DFT results

* AlAu4Ag4 (Cm, monoclinic): PET-OMat-S (machine-learned potential) mean atomic volume 18 Å³ per atom
* BeTl2F4 (Pnma, orthorhombic): r2SCAN mean atomic volume 16 Å³ per atom [experimental value: volume = 17.01 Å³/atom (300 K, diffraction)]
* PuK4O5 (P-1, triclinic): r2SCAN+U mean atomic volume 18 Å³ per atom
* ZrGe2S2Se4 (C2, monoclinic): rVV10 mean atomic volume 24 Å³ per atom
* Hg4STe3 (R3m, rhombohedral): PET-OMAD-S (machine-learned potential) mean atomic volume 32 Å³ per atom
* PdNa2H6 (Fm-3m, cubic), +2% strain applied along the [001] axis: r2SCAN+D3(BJ) mean atomic volume 10 Å³ per atom
* GaAsSSe3 (P1, triclinic): LDA (remark: doubtful: it relaxed to a cell whose proportions differ from the given one's by over 8%) mean atomic volume 24 Å³ per atom
* AgCsCl2 (Cmcm, orthorhombic): PET-OMat-S (machine-learned potential) mean atomic volume 32 Å³ per atom [experimental value: volume = 29.84 Å³/atom (diffraction)]